Crystal & Symmetry & Case & lab value & Theory & Remark & Highest Γ-point phonon frequency [cm-1] \\
\hline
B2NP & P-4m2 & (001) biaxial strain, ε = +0.8% & - & DFT (PBEsol) & without LO-TO splitting & 901 \\
ZrO2 (zirconium(IV) oxide) & P42/nmc & ε_[001] = +2%, uniaxial & unstrained ZrO2 (tetragonal, P42/nmc): highest zone-centre phonon = 648 cm⁻¹ (powder, Raman spectroscopy) & DFT (r2SCAN) & without LO-TO splitting & 644 \\
hexagonal tungsten monocarbide & - & (11-20) biaxial strain, ε = +1.5% & - & DFT (PBEsol) & without LO-TO splitting & 603 \\
Hg3SSeTe & P3m1 & - & - & PET-OMat-S (machine-learned potential) & without LO-TO splitting & 229 \\
ordered Hf0.75Zr0.25O2 & I-42m & - & - & DFT (r2SCAN) & without LO-TO splitting & 718 \\
CsCl-type LaIn & Pm-3m & - & - & DFT (r2SCAN) & without LO-TO splitting & 100 \\
ZrPt2SSe5 & P3m1 & ε_[0001] = +0.75%, uniaxial & - & r2SCAN+D3(BJ) & without LO-TO splitting & 317 \\
InB3Sb4 & Cm & - & - & DFT (PBEsol) & without LO-TO splitting & 571 \\
InAl3PAs3 & Pmm2 & ε_[010] = -2%, uniaxial & - & DFT (PBEsol) & without LO-TO splitting & 417 \\
cubic calcium metastannate & - & - & - & DFT (PBEsol) & without LO-TO splitting & 741 \\
VN (vanadium(III) nitride) & P-62m & - & - & hybrid DFT (HSE06) & without LO-TO splitting & 761 \\
Sr2AgAuBi2 & P-4m2 & - & - & DFT (PBEsol) & without LO-TO splitting & 138 \\